Simulation summary

Formula & Symmetry & Case & Method & Remark & Result & measured \\
\hline
Y5InSn2 & I4/mcm, #140 & - & r2SCAN meta-GGA & - & energy above the hull (EAH) 62 meV atom⁻¹; cohesive energy 4.39 eV/atom; Fermi-level density of states 0.52 per eV per atom; bare linear specific-heat coefficient γb 9.92 mJ/(mol K²); density ρ 5.70 g cm⁻³; formation energy E_f calculated with spin–orbit coupling (SOC) -0.703 eV/atom & - \\
bulk AuSb2 & - & - & r2SCAN meta-GGA & - & reaction volume change ΔV/V0 (elements → compound) -5.36 %; energy of formation ΔEf -17.31 kJ/mol; decomposition energy (compound minus competing phases) -17.31 kJ/mol; modulus of elasticity in tension 79.900 GPa; incompressibility 80.9 GPa; modulus of rigidity (G) 29.9 GPa & - \\
La2MgPt3Al4 & P-4m2, #115 & - & r2SCAN meta-GGA & - & energy above the hull (EAH) 54 meV atom⁻¹; cohesive energy 5.08 eV/atom; Fermi-level density of states 0.62 per eV per atom; bare linear specific-heat coefficient γb 14.6 mJ/(mol K²); density ρ 8.16 g cm⁻³; formation energy E_f calculated with spin–orbit coupling (SOC) -0.978 eV/atom & - \\
SrCrO4 & I4_1/a, #88 & - & harmonic phonons in HSE06 (as a correction to r2SCAN's) & - & vibrational entropy at 298 K (HSE06) 133.8 J/(mol K); lattice heat capacity at 298 K from HSE06 harmonic phonons 109.8 J/(mol K); upper-to-lower edge frequency ratio of the lowest phonon band gap (HSE06, 1 if no gap) 1.49; HSE06 highest zone-center phonon frequency without the non-analytical correction 971 cm-1; wavenumber of the largest imaginary mode at the HSE06 level (written as negative, 0 if absent) 0 cm-1; minimum Γ-point optical mode frequency with the HSE06 hybrid functional (imaginary modes negative) 92 cm-1 & SrCrO4 (P21/c): highest zone-centre phonon = 970 cm⁻¹ (single crystal, Raman spectroscopy) \\
ScZrAg & C2/m, #12 & - & r2SCAN meta-GGA & - & energy above the hull (EAH) 52 meV atom⁻¹; cohesive energy 4.32 eV/atom; Fermi-level density of states 0.62 per eV per atom; bare linear specific-heat coefficient γb 4.35 mJ/(mol K²); density ρ 6.38 g cm⁻³ & - \\
PbPt6O8 & Pm-3, #200 & - & r2SCAN, harmonic & - & edge wavenumber ratio ν_high/ν_low for the first gap in the r2SCAN lattice vibration spectrum (1 in the absence of a gap) 1.77; r2SCAN ZPE 60.4 meV atom⁻¹; vibrational entropy S_vib at 298 K (r2SCAN) 351 J/(mol K) & - \\
Cu3ZnF7 & R3m & - & r2SCAN+U & - & energy above the hull (EAH) 172 meV atom⁻¹; Fermi-level density of states 0.34 per eV per atom; bare linear specific-heat coefficient γb 8.8 mJ/(mol K²); density ρ 4.22 g cm⁻³ & - \\
Ca4PdAu2 & R-3m, #166 & - & r2SCAN meta-GGA & - & energy above the hull (EAH) 44 meV atom⁻¹; cohesive energy 3.45 eV/atom; Fermi-level density of states 0.62 per eV per atom; bare linear specific-heat coefficient γb 10.29 mJ/(mol K²); density ρ 6.02 g cm⁻³; formation energy E_f calculated with spin–orbit coupling (SOC) -0.699 eV/atom & - \\
Fe3InSn2 & P6/mmm, #191 & pressure: 4 GPa & PBEsol+DMFT & - & Sommerfeld coefficient γ 190.20 mJ/(mol K²) & - \\
Ca7Sn2GeN2 & Cmmm, #65 & - & r2SCAN meta-GGA & - & energy above the hull (EAH) 0.0 meV atom⁻¹; cohesive energy 3.81 eV/atom; Fermi-level density of states 0.08 per eV per atom; bare linear specific-heat coefficient γb 2.3 mJ/(mol K²); density ρ 3.66 g cm⁻³; formation energy E_f calculated with spin–orbit coupling (SOC) -0.927 eV/atom & - \\
Ca2MnWN4 & Pmn2_1, #31 & - & r2SCAN meta-GGA & - & constant-volume heat capacity (Cv, 50 K) 26.4 J/(mol K); constant-volume heat capacity (Cv, 100 K) 68.8 J/(mol K); constant-volume heat capacity (Cv, 200 K) 124.0 J/(mol K); constant-volume heat capacity (Cv, 298 K) 152.8 J/(mol K); constant-volume heat capacity (Cv, 600 K) 184.8 J/(mol K); constant-volume heat capacity (Cv, 1000 K) 193.6 J/(mol K) & - \\
a-SiN0.316 (density 2.463 g/cm³) & - & - & r2SCAN+rVV10 & a learned potential made the glass & S_vib at room temperature 1.96 k_B per atom; E_ZPE 78.2 meV atom⁻¹ & - \\
K2InSb & Pbcm, #57 & - & r2SCAN+rVV10 & - & energy above the hull (EAH) 6 meV atom⁻¹; cohesive energy 2.33 eV/atom; Fermi-level density of states 0.06 per eV per atom; bare linear specific-heat coefficient γb 0.60 mJ/(mol K²); density ρ 3.76 g cm⁻³; formation energy E_f calculated with spin–orbit coupling (SOC) -0.506 eV/atom & - \\
HoIrGe2 & Immm, #71 & - & r2SCAN meta-GGA & - & S_vib(50 K) 18.0 J/(mol K); S_vib(100 K) 54.8 J/(mol K); S_vib(200 K) 110.4 J/(mol K); S_vib(298 K) 147.6 J/(mol K); S_vib(600 K) 215.6 J/(mol K); S_vib(1000 K) 266.0 J/(mol K) & - \\
Y3MgZn4 & R-3m, #166 & - & r2SCAN meta-GGA & - & energy above the hull (EAH) 35 meV atom⁻¹; cohesive energy 2.84 eV/atom; Fermi-level density of states 0.53 per eV per atom; bare linear specific-heat coefficient γb 10.08 mJ/(mol K²); density ρ 5.37 g cm⁻³ & - \\
Nb2Co & I4/mcm, #140 & - & PBEsol+DMFT & - & Sommerfeld coefficient γ 7.155 mJ/(mol K²) & - \\
Ba2Au2Al6Si3 & I4mm, #107 & - & r2SCAN meta-GGA & - & energy above the hull (EAH) 33 meV atom⁻¹; cohesive energy 4.01 eV/atom; Fermi-level density of states 0.33 per eV per atom; bare linear specific-heat coefficient γb 10.1 mJ/(mol K²); density ρ 5.63 g cm⁻³; formation energy E_f calculated with spin–orbit coupling (SOC) -0.453 eV/atom & - \\
TiVFeCo & F-43m & -1.6% biaxial strain in the (001) plane & PBEsol+DMFT & - & Sommerfeld coefficient γ 30.984 mJ/(mol K²) & - \\
La2Rh4GaSi3 & P-4m2, #115 & - & r2SCAN meta-GGA & - & energy above the hull (EAH) 37 meV atom⁻¹; cohesive energy 5.69 eV/atom; Fermi-level density of states 0.61 per eV per atom; bare linear specific-heat coefficient γb 14.4 mJ/(mol K²); density ρ 7.88 g cm⁻³ & - \\
Sc2NiOs3 & R-3m, #166 & - & r2SCAN, quasi-harmonic to first order, at constant pressure, with the electrons' part, if any & - & r2SCAN isobaric heat capacity at room temperature 145.2 J/(mol K) & - \\
MnIr3 & Pm-3m, #221 & - & r2SCAN meta-GGA & - & S_vib(50 K) 12.4 J/(mol K); S_vib(100 K) 46.8 J/(mol K); S_vib(200 K) 102.8 J/(mol K); S_vib(298 K) 139.6 J/(mol K); S_vib(600 K) 207.6 J/(mol K); S_vib(1000 K) 258.4 J/(mol K) & - \\
Ba3RhPd & P2_1/m, #11 & - & r2SCAN meta-GGA & - & energy above the hull (EAH) 50 meV atom⁻¹; cohesive energy 3.45 eV/atom; Fermi-level density of states 0.58 per eV per atom; bare linear specific-heat coefficient γb 6.85 mJ/(mol K²); density ρ 6.01 g cm⁻³ & - \\
LuCo2Ni & P4/mmm, #123 & - & PBEsol+DMFT & - & Sommerfeld coefficient γ 52.84 mJ/(mol K²) & - \\
Hf2Cu3Ga & Fmmm & - & r2SCAN meta-GGA & - & energy above the hull (EAH) 70 meV atom⁻¹; cohesive energy 4.80 eV/atom; Fermi-level density of states 0.69 per eV per atom; bare linear specific-heat coefficient γb 9.84 mJ/(mol K²); density ρ 11.03 g cm⁻³; formation energy E_f calculated with spin–orbit coupling (SOC) -0.253 eV/atom & - \\